V(SO4)(OH) (C2/c) / PBE / mass density: 3.01 g/cm3 / energy relative to competing phases: 53 meV atom⁻¹ / crystal binding energy relative to isolated atoms: 4.84 eV/atom / density of states at the Fermi level: 0.29 per eV per atom
CuFeF₆ (R3̄, #148), start: HSE06 / G0W0 from HSE06 / G0W0 quasiparticle band gap with an HSE06 starting point: 4.41 eV / minimum spin-conserving direct band gap (HSE06+G0W0): 4.58 eV / spin splitting of the conduction band edge (HSE06+G0W0): 2.50 eV / VBM spin splitting (G0W0, HSE06 starting point): 0.82 eV
GaAlAs2 (P3m1), at 2 GPa / PBEsol / volumetric strain: -2.593 %
Cs₂AgBiI₅Br (I4mm, #107) / PBEsol / K_0: 23 GPa
CaLuPd₂ (Fm3̄m, #225), (211) face / r2SCAN / electron work function: 3.00 eV
B₃N₂As (I4̄m2, #119), -0.8% (001) biaxial strain / WC / calculated band gap: 0.53 eV
chalcopyrite CuInTe₂ / PBEsol / G_Hill: 20.72 GPa / E_VRH: 54.80 GPa / elastic tensor component C11: 69.20 GPa / elastic tensor component C12: 43.60 GPa / elastic tensor component C13: 42.47 GPa / elastic tensor component C33: 67.55 GPa; vs experiment: Young's modulus 64 GPa (chalcopyrite, ultrasound)
MgHgS₂ (P4̄m2, #115) / PBE+D3(BJ) / hole conductivity effective mass (directional harmonic mean): 0.343 m0
Sr₃SnS₄ (Pm3̄m, #221) / HSE06 / calculated E_g^dir: 0.86 eV
BeAs₂ (I4₁22, #98) / r²SCAN+rVV10 / mass density: 4.91 g/cm3 / energy relative to competing phases: 244 meV atom⁻¹ / crystal binding energy relative to isolated atoms: 3.33 eV/atom
BaAlSn (P63/mmc) / r2SCAN / mass density: 4.81 g/cm3 / energy relative to competing phases: 4 meV atom⁻¹ / crystal binding energy relative to isolated atoms: 3.53 eV/atom / density of states at the Fermi level: 0.55 per eV per atom
HfPtSe2Te2 (Pm), sheet, 2 layers / PBE+D3(BJ) / cleaving energy: 0.55 J/m²
CaLu₂BiPo₂ (P3̄m1, #164) / r²SCAN+rVV10 / formation energy: -1.17 eV/atom
Ti₃Ni₄ (P6̄m2, #187) / r2SCAN / magnetic moment: 0.09 μB/atom
SnSSe (C2/m), sheet, 3 layers / r²SCAN+D3(BJ) / cleaving energy: 0.30 J/m²
NbTe₂I₂ (C2/m, #12) / r²SCAN+rVV10 / magnetic moment: 0.00 μB/atom
HfZn₂ (Fd3̄m, #227), constrained to the HfW₂ lattice / PBEsol (remark: doubtful) / resistivity ρ at 300 K: 86.2 μΩ·cm
RbCdF₃ (I4/mcm, #140) / r²SCAN, of the electrons alone, at long wavelengths / optical index n: 1.520 / optical birefringence: 0.003
NiAs-type VP, u: 7.3, j: 0.96, double counting: fixed, kelvin: 600 / PBEsol+DMFT at 600 K with U = 7.3 eV, J = 0.96 eV and a fixed double counting / magnetic-ion contribution to the states at the poorer edge of the DMFT gap (0 if there is no gap or a wide band sets it): 0.0 %
ScAuSi (P-6m2) / HSE06 / calculated band gap: 0.00 eV
olivine LiMnPO₄, ε = +3% along [001], all other strain components zero / PBEsol (remark: not the ground state) / hole conductivity effective mass (directional harmonic mean): 2.953 m0 / maximum spin magnetic moment on a single atom: 4.509 Bohr magnetons / strain energy: 4.152 meV atom⁻¹ / uniaxial stress (+ tensile, − compressive): 4.658 GPa; vs experiment: unstrained LiMnPO4 (olivine, Pnma): ordered moment 5.2 μB (for Mn, neutron diffraction)
BaCu2 (Fd-3m), (111) surface / PBE (remark: perhaps lowered by a distortion) / surface energy γ: 0.21 J/m²
CaNiPdP₂ (I4̄m2, #119) / r2SCAN / electron-phonon resistivity at 300 K along the direction of highest conductivity: 12.12 μΩ·cm / ρ_max/ρ_min over crystal directions: 2.35 / Ziman resistivity ρ_e-ph at T = 77 K (r²SCAN): 3.17 μΩ·cm / r2SCAN relative temperature coefficient of the electron-phonon resistivity, d(ln ρ)/dT, at 300 K: 0.37 % per K / Drude mean free time of electrons at 300 K from the r2SCAN functional: 10.8 fs / Drude plasma frequency calculated with r2SCAN: 4.80 eV
B1 SrO / PET-OMAD-S (machine-learned potential) / atomic volume: 16.8 Å3/atom; vs experiment: volume 17.18 Å³/atom (diffraction)
NdSn₃Sb₅ (P3m1, #156) / PBEsol / mass density: 6.87 g/cm3 / density of states at the Fermi level: 0.14 per eV per atom
Ge5Te2 (P-4m2) / r²SCAN+D4 / formation energy: 0.02 eV/atom
SrIr₃B₂ (P6/mmm, #191) / r2SCAN / atomic volume: 13.7 Å3/atom
rocksalt CeN / r2SCAN (remark: the magnetic order is undecided) / maximum local magnetic moment: 0.60 Bohr magnetons / J_s: 0.25 T / absolute DOS spin polarization at E_F: 66 % / energy by which FM order is favored over the best competing order: 3 meV per magnetic atom
PbSe, (001) thin film, thickness ≈ 9 Å, Sn substituted for the outermost Pb / LDA (VWN) / calculated band gap: 0.23 eV
LaCd₂SbO₆ (P1̄, #2) / r2SCAN / magnetic moment: 0.00 μB/atom
RbNaFeO(PO₄) (P2₁/m, #11) / r2SCAN / maximum local magnetic moment: 3.55 Bohr magnetons / J_s: 0.00 T / energy by which FM order is favored over the best competing order: -323 meV per magnetic atom
cubic BaF2 (Fm-3m), at 5 GPa / PBEsol / electron band mass: 0.47 m0